Calculated properties

r2SCAN meta-GGA predicts that CaMg(HAsO4)2·2H2O (#2) has a band gap E_g neglecting spin-orbit coupling (r2SCAN) of 4.91 eV.
r2SCAN meta-GGA predicts that Ca3V2O8 (C2/m) has a band gap E_g neglecting spin-orbit coupling (r2SCAN) of 3.88 eV. When Ca3V2O8 (R3c) is measured, the optical gap is 3.55 eV (powder, UV-vis diffuse reflectance onset).